Simulation summary

| crystal | space group | case | theory | remark | result | measured |
|---|---|---|---|---|---|---|
| shandite-type Co₃InSnS₂ | - | - | r²SCAN | - | stiffness coefficient c11 209 GPa; stiffness coefficient c12 71.8 GPa; stiffness coefficient c13 63.7 GPa; stiffness coefficient c33 206 GPa; stiffness coefficient c44 66.6 GPa; stiffness coefficient c14 -12.2 GPa | - |
| SrLaCuRuO₆ | Pc | - | r²SCAN | - | n-type DOS effective mass 2.0 m0; conduction-band effective DOS at 300 K 7.3e+19 per cm³; energy separation to the next conduction band of the same spin 0.10 eV; hole effective mass 1.0 m0; hole density-of-states effective mass 3.4 m0; valence band effective density of states N_v at 300 K 1.6e+20 per cm³ | - |
| Bi12SiO20 | I23 | - | r2SCANh | - | calculated direct gap E_g^dir 3.94 eV; calculated band gap in the presence of spin-orbit coupling 3.26 eV; mass density 9.14 g cm⁻³; energy above the convex hull of competing phases -11 meV/atom | band gap = 3.16 eV (powder, diffuse reflectance UV-vis absorption edge), density = 9.3 g/cm³ (sillenite) |
| zinc metasilicate | P-1 | - | optB88-vdW | - | formation energy per atom -2.30 eV/atom | ZnSiO3 (phase not stated): formation enthalpy = -1260 kJ/mol (298 K) |
| La₅Ir₂Pt₂ | Cmce | - | r²SCAN | - | spectral width of the hyperbolic regime 0.00 eV; mean imaginary part of the interband dielectric function from 800 to 2500 nm 47 | - |
| Co8B | Fm-3m | (100) surface | r²SCAN | - | E_surf 2.20 J m-2 | - |
| La2BiO5 | C2 | - | r²SCAN | - | energy above the convex hull 109 meV/atom; energy of cohesion 5.74 eV/atom; mass density 6.95 g cm⁻³; SOC-corrected formation energy -2.644 eV/atom | - |
| SrHfWO₆ | P-31c | - | r²SCAN | without LO-TO splitting | highest optical phonon frequency at Γ 791 cm⁻¹ | - |
| aluminium sulfide | Cc | 300 K | r²SCAN | - | phonon frequency at which cumulative κ_lat reaches 50% of the total 64 cm⁻¹; phonon frequency at which cumulative κ_lat reaches 90% of the total 152 cm⁻¹ | - |
| MnCoB₃ | Cmcm | - | r²SCAN | - | formation energy per atom -0.29 eV/atom | - |
| Fr2Pb3I8 | C2/m | - | r2SCAN+rVV10 | - | 6s-projected electron count per Pb site in the occupied bands 2.0; mean energy of the filled lead 6s states measured from the valence band edge -6.61 eV; 6p-projected electron count per Pb site in the occupied bands 1.6; 5p-projected electron count per I site in the occupied bands 5.4; mean energy of the filled iodine 5p states measured from the valence band edge -1.11 eV | - |
| NiTiO3 | R3c | - | r2SCAN+U | - | Ni root mean square displacement (1D RMSD) at 298 K 0.065 angstrom; Ti root mean square displacement (1D RMSD) at 298 K 0.060 angstrom; O root mean square displacement (1D RMSD) at 298 K 0.071 angstrom | - |
| Sc₅Te₈ | C2/m | - | r2SCAN+rVV10 | - | calculated band gap in the presence of spin-orbit coupling 0.00 eV | - |
| Ba2IrNiO6 | Fm-3m | - | PBEsol | - | formation energy per atom -1.70 eV/atom | - |
| CaSn₂Te₃ | Immm | - | MS1 | - | directional harmonic mean hole mass ⟨1/m_h*⟩⁻¹ 0.102 m0 | - |
| PtSSe on MoS2 | - | - | HSE06 with r2SCAN's spin-orbit shift | - | calculated band gap of MoS₂ 2.074 eV; calculated band gap of PtSSe 2.111 eV | - |
| Ag₂MoI₄O₁₄ | C2/c | - | r2SCAN0 | - | calculated direct gap E_g^dir 4.64 eV | - |
| LiScTe₂ | P-3m1 | - | M06-SX | - | calculated E_gap 1.46 eV | - |
| Rb₂Hg₂PdBr₈ | C2/m | negative charge carriers (e⁻) | r2SCAN with spin–orbit coupling | - | thermopower S with 1e+18 carriers/cm³ at 600 K -706 μV/K; thermopower S with 1e+19 carriers/cm³ at 600 K -507 μV/K; thermopower S with 1e+20 carriers/cm³ at 600 K -308 μV/K; thermopower S with 1e+21 carriers/cm³ at 600 K -99 μV/K | - |
| Sr₂B₆O₁₁ | P-1 | - | HSE06 | - | calculated E_gap 6.71 eV | - |
| C24H30Cl2N6Pd | P-1 | - | r2SCAN+rVV10 | - | 2p-projected electron count per C site in the occupied bands 2.8; mean energy of the filled carbon 2p states measured from the valence band edge -4.94 eV; 3p-projected electron count per Cl site in the occupied bands 5.5; mean energy of the filled chlorine 3p states measured from the valence band edge -1.78 eV | - |
| LaY₅S₆ | C2/m | - | r²SCAN | - | plasma frequency ω_p 5.81 eV; v_F,rms 7.66 ×10⁵ m/s; product of electrical resistivity ρ and carrier mean free path λ 11.9 ×10⁻¹⁶ Ω m²; plasma frequency along the direction where it is lowest 5.72 eV; Drude plasma energy (maximum over directions) 5.93 eV; resistivity scaling figure of merit ρλ for the best axis 11.6 ×10⁻¹⁶ Ω m² | - |
| La₂TiIr₃P₄ | P-4m2 | - | r²SCAN | - | formation energy per atom -1.21 eV/atom | - |
| BaCr₂O₄ | Pmmn | - | r2SCAN+U and HSE06 | - | band center of the strongest IR absorption 459 cm⁻¹; intensity of the strongest IR band 1501 km/mol; total infrared intensity 4792 km/mol; frequency of the highest polar LO mode 678 cm⁻¹ | - |
| Y₁₆NiW₇O₄₈ | P1 | - | r²SCAN | - | calculated E_gap 0.65 eV | - |
| La₃N₂Cl₃ | Cmcm | - | derived from HSE06, and from the study of self-trapping (r2SCAN+rVV10, with the carrier's self-interaction removed), with any spin-orbit correction | - | calculated band gap (including any spin-orbit correction) minus the self-trapped hole level depth 1.62 eV | - |
| BaCaZn2Ge2 | P-3m1 | - | LDA | - | density of states within about 0.2 eV of the Fermi energy 0.220 states/eV per atom | - |
| LaAu₃F₁₂ | R-3c | - | r²SCAN | - | mean polar LO phonon energy 37 meV | - |
| RbLuO2 | R-3m | O vacancy | r2SCAN with HSE06 band edges | further charges may be stable | number of unpaired electrons (q = +2) 0.00; number of unpaired electrons (q = +1) 1; number of unpaired electrons (q = 0) 0.00 | - |
| ZnInAlTe₄ | I-4 | statistically disordered mixed crystal | HSE06 | - | calculated band gap in the presence of spin-orbit coupling 1.83 eV; calculated direct gap E_g^dir 2.11 eV; calculated bowing parameter b of the energy gap 0.46 eV | - |
| Mg₂CdO₃ | P-3m1 | negative charge carriers (e⁻) | HSE06 with spin–orbit coupling | - | thermopower S with 1e+18 carriers/cm³ at 300 K -350 μV/K; thermopower S with 1e+19 carriers/cm³ at 300 K -166 μV/K; thermopower S with 1e+20 carriers/cm³ at 300 K -47 μV/K | - |
| Mg₂TeO₅ | Cmcm | - | r2SCAN0 | - | calculated E_gap 5.31 eV | - |